DFT results

| formula | symmetry | case | functional | remark | result | experiment |
|---|---|---|---|---|---|---|
| rock-salt SrO | Fm-3m | on the r2SCAN+D4 structure | r²SCAN | - | ion-clamped dielectric constant 3.52 | electronic permittivity = 3.31 (square of refractive index) |
| TiWO5 | No. 82 | - | r2SCAN+U | - | volumetric mass density 5.80 g/cm3; energy relative to the most stable decomposition products 57 meV/atom | - |
| Y3Cu4Zn4 | Immm | - | r²SCAN | - | volume-specific absorption cross-section σ_abs/V of a small sphere in H₂O (400–700 nm) 37 μm²/μm³; volume-specific absorption cross-section σ_abs/V of a small sphere in H₂O (700–1350 nm) 3.0 μm²/μm³ | - |
| TaPtGa | No. 216 | n-type carriers | r2SCAN+SOC | The undoped crystal's own electrons and holes change the coefficient by 10 μV/K or more up to 10¹⁸ per cm³ at 900 K, and the second set's often at heavier doping and lower temperature too. Those values hang on the gap, and on giving electrons and holes the same relaxation time. HSE06 gives these bands a gap of 1.49 eV | largest ratio of power factor to scattering time at 300 K 7.3 ×10¹⁰ W/(m K² s); largest ratio of power factor to scattering time at 600 K 18 ×10¹⁰ W/(m K² s); largest ratio of power factor to scattering time at 900 K 40 ×10¹⁰ W/(m K² s) | - |
| Cs5TlCl6 | No. 12 | - | r2SCAN+rVV10 | - | V_zz at the Tl nucleus 0.42 ×10²¹ V/m²; Tl quadrupolar asymmetry parameter η_Q 0.66 | - |
| (210)-oriented In3AlAs4 surface | No. 215 | As-terminated, with InAl beneath, from the bulk band edges | r2SCAN+rVV10 | - | surface ionization potential (IP) 5.03 eV | - |
| NbCr0.25Ni0.75P | No. 62 | chemically disordered alloy | r²SCAN | - | alloy mixing energy E_mix 20.3 meV/atom; interaction parameter Ω 0.326 eV per shared site; spin magnetisation per atom 0.08 Bohr magnetons per atom; volumetric mass density 7.70 g/cm3; excess volume over the linear Vegard interpolation between end members -0.4 % | - |
| Ta5W4Zn | No. 123 | - | r²SCAN | - | shear modulus G 72.6 GPa; Young's modulus (Y) 197 GPa; ν 0.36; volumetric mass density 17 g/cm3; bulk modulus under hydrostatic loading 234 GPa; universal anisotropy factor A_U 0.05 | - |
| Y5SbP4 | No. 71 | - | GGA-PBEsol | - | electronic density of states near the Fermi level (within about 0.2 eV) 0.142 states/eV per atom | - |
| (001)-oriented BiAsO3 surface | No. 14 | - | r2SCAN+D4 | - | surface formation energy 0.28 J m⁻² | - |
| GeO2 (germanium dioxide) | No. 136 | Ni_i diffusion, rutile, q = +2, unpaired electrons: 2 | r²SCAN | By the program's test, r2SCAN's top is a crossing of two electronic states, and not a smooth saddle | E_m along [0 0 1] 1.16 eV; upper bound for the barrier height of long-range 3-D migration 2.66 eV | - |
| PdSnSe4 | C2/m | started as P-1 | HSE | doubtful: it includes the strain energy of another functional's geometry | ΔE_f -0.35 eV per atom | - |
| AgGaAl4S8 | P-42m | - | Boltzmann equation in r2SCAN | - | coherence fraction κ_C/(κ_P + κ_C) at 300 K from r2SCAN BTE calculations 6.11 %; mean phonon Γ/ω (r2SCAN, 300 K) 1.7 %; directionally averaged lattice thermal conductivity κ_L at 300 K from the r2SCAN phonon BTE 3.58 W m-1 K-1 | - |
| KMgMoF6 | No. 74 | - | r2SCAN+U | - | V_zz at the K nucleus -1.46 ×10²¹ V/m²; K quadrupolar asymmetry parameter η_Q 0.78; K quadrupolar coupling constant C_Q (absolute value) 2.13 MHz; maximum potassium nuclear quadrupole resonance (NQR) frequency 1.17 MHz; V_zz at the Mg nucleus -1.97 ×10²¹ V/m²; Mg quadrupolar asymmetry parameter η_Q 0.11 | - |
| KYIn2I6 | No. 146 | - | PET-OMAD-S (machine-learned potential) | - | compression modulus 12 GPa | - |
| Mn3Pd2Au3 | No. 189 | - | r²SCAN | - | largest sphere-integrated spin magnetisation 4.16 Bohr magnetons | - |
| NaAlOS | No. 26 | - | r²SCAN | - | m_e*[100] 0.34 m₀; conduction-band effective mass along b 0.37 m₀; electron effective mass m_e* along the c direction 0.39 m₀ | - |
| CsGaSnTe3 | No. 63 | - | r2SCAN+rVV10 | - | Ga quadrupolar coupling constant C_Q (absolute value) 21.8 MHz; maximum gallium nuclear quadrupole resonance (NQR) frequency 11.2 MHz; V_zz at the Sn nucleus -1.50 ×10²¹ V/m²; Sn quadrupolar asymmetry parameter η_Q 0.68 | - |
| Pu2Br3F2 | No. 12 | - | r2SCAN+rVV10 | - | CBM effective mass 14.00 m₀ | - |
| Mg4B6O12S | I-43m | - | r²SCAN | signs depend on the cell's orientation | piezoelectric coefficient e14 0.40 C/m2 | - |
| YPt3 | No. 194 | - | r²SCAN | - | CIELAB lightness L* 78; CIELAB red-green coordinate a* 0.00; color parameter b* -7; C* (CIELAB color) 7 | - |
| Sc2MnInC | P4/mmm | - | r2SCAN+SOC | - | magnetocrystalline anisotropy constant -0.39 MJ/m³; magnetocrystalline anisotropy (MCA) -0.20 meV per magnetic atom | - |
| AgCd2AlTe4 | No. 121 | +1.5% equibiaxial strain in (001) | DFT-LDA | - | volume per atom 30.9 Å³ per atom | - |
| Ti4AuZn3 | No. 51 | - | r²SCAN | - | titanium 3d density of states at the Fermi energy per eV per titanium atom 0.77; gold 5d density of states at the Fermi energy per eV per gold atom 0.094; zinc 3d density of states at the Fermi energy per eV per zinc atom 0.014 | - |
| KBr3 (potassium tribromide) | No. 2 | - | HSE12 | - | calculated band-gap energy 2.55 eV | - |
| Pna21 ZnGeN2(010) on Fm-3m HfO2(110) | - | - | r2SCAN+rVV10 with HSE06 band edges | - | VBO (film − the substrate) 1.63 eV; CBO (film − the substrate) -0.54 eV | - |
| BN (boron nitride) | No. 216 | - | rev-vdW-DF2 | - | effective isotropic shear modulus μ 384 GPa; isotropic Young's modulus 859 GPa; aggregate Poisson's ratio 0.119; C11 782 GPa; C12 173 GPa; C13 173 GPa | shear modulus = 405 GPa (cubic (c-BN)), Young's modulus = 850 GPa (cubic, ceramic, 298 K), Poisson's ratio = 0.12 (single crystal, dense-aggregate value from single-crystal elastic constants), C11 = 820 GPa, C12 = 190 GPa (cubic, 298 K) |
| EuH2 (europium(II) hydride) | No. 62 | - | r²SCAN | - | volume per atom 13.4 Å³ per atom | volume = 14.20 Å³/atom (diffraction) |
| BaCaMg2Ni | No. 123 | - | r²SCAN | - | stiffness matrix element C11 65.2 GPa; stiffness matrix element C12 9.2 GPa; stiffness matrix element C13 16.2 GPa; stiffness matrix element C33 61.6 GPa; stiffness matrix element C44 16.0 GPa; stiffness matrix element C66 12.8 GPa | - |
| wurtzite indium nitride | No. 186 | Mg interstitial defect (Mg_i) | r²SCAN | - | binding energy (BE) of one additional Mg atom -1.58 eV; insertion voltage V_ins (one Mg atom added) -0.79 V; ΔV on adding one Mg atom 16.8 Å³; change in the cell's net magnetic moment due to a single magnesium interstitial 0.00 Bohr magnetons | - |
| Hf2Te | No. 12 | - | HSE | - | volume per atom 24.1 Å³ per atom | - |
| Na2Sn(C2O4)2 | No. 15 | - | r²SCAN | - | conduction-band density-of-states effective mass 8.1 m₀; effective density of states in the conduction band at 300 K 5.7e+20 per cm³; splitting between the lowest and second-lowest conduction bands 0.00 eV; valence-band hole effective mass 4.3 m₀; hole DOS effective mass 9.1 m₀; effective density of states in the valence band at 300 K 6.9e+20 per cm³ | - |